Task: estimate the r2SCAN result for RbTlSn2Se6 [P1].
Answer: total magnetic moment per atom 0.00 Bohr magnetons per atom

Q: What does HSE06 give for RbAgS [P4/nmm]?
A: The theoretical band-gap energy is 1.66 eV.

Task: estimate the VASP (PBEsol with hybrid band edges) result for ZnTe:P ([P] = 10^18 cm⁻³, growth temperature 500 °C, anion share 0.6).
Answer: log10 hole carrier concentration (cm-3) 17.87, acceptor ionization energy E_A 0.0447 eV, log10 of the number of compensating elementary charges per cm³ 13.03 and supersaturation (μ − μ_sat) 0.197 eV

Task: estimate the PBE result for CoWO2F4 [C2].
Answer: D_calc 4.65 g/cm^3, signed distance to the hull of all other phases (positive above) -14 meV per atom and E_coh 5.23 eV per atom

Task: estimate the r2SCAN result for cubic BAs [F-43m] (+0.8% uniaxial strain along [001]).
Answer: strain energy 0.623 meV per atom and uniaxial stress (+ tensile, − compressive) 2.126 GPa

Q: What does r2SCAN give for CsLuCd3Te5 [R3m]?
A: The D_calc is 5.78 g/cm^3 and the E_coh is 2.90 eV per atom.

Task: estimate the r²SCAN+rVV10 result for Sr2ZrCl8 [P2_1/c].
Answer: cell volume per atom 27.1 Å3/atom

Q: What does r2SCAN give for Pd3Pb2As [Cmc2_1]?
A: The cell volume per atom is 20.1 Å3/atom.
Experiment gives it a volume of 19.69 Å³/atom (diffraction).

Q: What does r²SCAN+D4 give for NH4PBr4 [P21]?
A: The total magnetic moment per atom is 0.00 Bohr magnetons per atom.

Q: What does r2SCAN give for NaScSn [Pnma]?
A: The modulus of elasticity in shear is 16 GPa and the elastic modulus (E) is 42 GPa.

Q: What does LDA give for Na12Ti2SiS12 [P-42_1c]?
A: The D_calc is 2.29 g/cm^3.

Q: What does PBEsol give for Ti2CGe MAX phase [P63/mmc] (+1.5% uniaxial strain along [0001])?
A: The intrinsic resistivity at 300 K is 15.7 μΩ cm.
As measured, unstrained Ti2CGe (211 MAX phase, P63/mmc) has a resistivity of 30 μΩ cm (300 K).

Q: What does PBE give for MgZnSe2 [P3m1] (-1.5% biaxial strain in (0001), no Poisson relaxation)?
A: The hole effective mass m_h* harmonically averaged over directions is 0.352 m_0.

Q: What does r²SCAN+rVV10 give for NaLiTe [P-6m2]?
A: The enthalpy of formation is -1.03 eV per atom.

Task: estimate the PET-OMat-S (machine-learned potential) result for YAlN2 [P3m1].
Answer: second-order elastic constant C44 38.94 GPa, Voigt-Reuss-Hill Poisson ratio ν_VRH 0.356, polycrystalline longitudinal elastic wave velocity v_l 6.676 km s⁻¹, polycrystalline transverse sound velocity 3.153 km s⁻¹ and Debye temperature from elastic constants 433.3 K

Q: What does PBE+D3(BJ) give for an ultrathin sheet of InS [P6_3/mmc] (1-layer)?
A: The cleavage energy E_cl is 0.29 J m-2.

Q: What does PBE give for ZrS2 [P6_3mc]?
A: The theoretical band-gap energy is 1.18 eV.
Experimentally, ZrS2 (1T octahedral layered, P-3m1) has a band gap of 1.68 eV.

Task: estimate the r2SCAN result for Zn2AlSbN4 [Pc].
Answer: theoretical band-gap energy 1.71 eV

Q: What does PBEsol give for CaAl2Si2-type BaMg2As2?
A: The lowest optical phonon frequency at Γ (imaginary shown as negative) is 91.36 1/cm, the κ_l,avg (300 K) is 5.675 W m⁻¹ K⁻¹, the κ_lat ⊥ c at room temperature is 6.038 W m⁻¹ K⁻¹, the κ_L along the c axis at room temperature is 4.948 W m⁻¹ K⁻¹ and the isotropic average of the lattice thermal conductivity tensor at room temperature in the absence of isotopic disorder is 5.746 W m⁻¹ K⁻¹.

Task: estimate the PBEsol result for Sr3CaS4 [Pm-3m].
Answer: cell volume per atom 25.7 Å3/atom

Q: What does r2SCAN give for EuOF [P4/nmm]?
A: The cell volume per atom is 14.2 Å3/atom.

Q: What does r2SCAN give for LaHgCd [P6/mmm]?
A: The maximum local magnetic moment is 0.11 μ_B, the saturation magnetization is 0.03 T, the modulus of the electron spin polarization P(E_F) is 20 % and the magnetic energy difference ΔE = E_other − E_FM (lowest-energy other order) is 3 meV per magnetic atom.

Q: What does r²SCAN+rVV10 give for Cs2AgBiF11 [P1]?
A: The theoretical minimum vertical gap between the valence and conduction bands is 1.44 eV.

Task: estimate the PBE0 result for AlBP2 [P-4m2] (uniaxially strained by +1% along [100]).
Answer: theoretical direct band gap 2.168 eV

Q: What does r2SCAN give for Tc4N3 [I4/mmm]?
A: The D_calc is 9.67 g/cm^3, the signed distance to the hull of all other phases (positive above) is 384 meV per atom, the E_coh is 5.43 eV per atom and the total DOS at the Fermi energy is 0.84 per eV per atom.

Q: What does HSE06 give for RbPO3 [P2_1/c]?
A: The theoretical band-gap energy is 7.15 eV.

Q: What does PBE give for TaMnCo2As2 [I-42d]?
A: The cell volume per atom is 15.1 Å3/atom.

Q: What does r²SCAN+rVV10 give for Ca2Fe(CN)6 [P-31m]?
A: The cell volume per atom is 15.4 Å3/atom.

Task: estimate the r2SCAN result for body-centered cubic Ta (biaxial ε_∥ = -1.5%, (001) plane).
Answer: intrinsic resistivity at 300 K 13.9 μΩ cm
When unstrained Ta (bcc, Im-3m) is measured, the resistivity is 12.4 μΩ cm (291 K).

Q: What does r2SCAN give for Hf3Zr [R3m]?
A: The D_calc is 11.45 g/cm^3, the E_coh is 6.14 eV per atom and the total DOS at the Fermi energy is 1.13 per eV per atom.

Q: What does HSE06 give for LiAlC [P6_3mc]?
A: The theoretical band-gap energy is 2.46 eV.

Q: What does PET-OMat-S+D3(BJ) (machine-learned potential) give for an ultrathin sheet of In3GaSe3S [Pm] (1-layer)?
A: The cleavage energy E_cl is 0.31 J m-2.